The first ionisation energy of the technetium atom is 687 kJ/mol.

Ruthenium has a first ionisation energy of 710 kJ/mol.

What is the first ionisation energy of rhodium? It is 720 kJ/mol.

For palladium, the first ionisation energy is 804 kJ/mol.

Silver has a first ionisation energy of 731 kJ/mol.

For cadmium, the first ionisation energy is 868 kJ/mol.